Reported measurements

compound & method & cell volume [Å³] \\
\hline
CeNiGe (Pnma, 12 atoms per cell, diffraction) & experiment & 226 \\
SmScO3 (Pnma, 20 atoms per cell, diffraction) & experiment & 254 \\
CuGaS2 (chalcopyrite, I-42d, 16 atoms per cell) & experiment & 299.8 \\
PtGa (FeSi type (B20), P213, Z = 4) & experiment & 117.6 \\
MgB2 (P6/mmm, Z = 1) & experiment & 28.98 \\
BAsO4 (tetragonal, I-4, 12 atoms per cell) & experiment & 135.5 \\
RbSF5 (Pnma, Z = 4, diffraction) & experiment & 472 \\
GdCo3Ni2 (alloy, P6/mmm, 6 atoms per cell, powder X-ray diffraction) & experiment & 84.44 \\
FeS (troilite, P-62c, 24 atoms per cell, 300 K) & experiment & 361.2 \\
TlBS3 (P21/c, 20 atoms per cell, diffraction) & experiment & 428.7 \\
P4Se5 (Pna21, 36 atoms per cell, diffraction) & experiment & 953.2 \\
Ni2Ta9S6 (P-62m, Z = 1, experimental cell quoted from Harbrecht and Franzen) & experiment & 299.7 \\
ErRhSn (P-62m, 9 atoms per cell, single crystal, single-crystal X-ray diffraction) & experiment & 182.9 \\
Os (hcp, P63/mmc, 2 atoms per cell) & experiment & 27.99 \\
Ce2O3 (trigonal A-type sesquioxide, P-3m1, 5 atoms per cell, 300 K, neutron powder diffraction) & experiment & 79.46 \\
Pr3InO (Pm-3m, 5 atoms per cell, 120 K, diffraction) & experiment & 123.7 \\
MnGeRh (Ima2, 36 atoms per cell, diffraction) & experiment & 529.6 \\
URhSn (Fe2P type, P-62m, 9 atoms per cell, powder, X-ray diffraction) & experiment & 188.2 \\
AlAgO2 (P63/mmc, Z = 2, structure determination) & experiment & 88.75 \\
Ti2AlC (H phase, Cr2AlC type, P63/mmc, Z = 2) & experiment & 110.4 \\
Ba5Ru2Cl2O9 (P63/mmc, 36 atoms per cell, diffraction) & experiment & 741.5 \\
CuHgSeBr (Pmma, Z = 4, diffraction) & experiment & 407.1 \\
BaP6H16N4O18 (P31c, Z = 2, 295 K, diffraction) & experiment & 970 \\
BaMoO3 (cubic perovskite, Pm-3m, 5 atoms per cell, 300 K, powder XRD) & experiment & 66 \\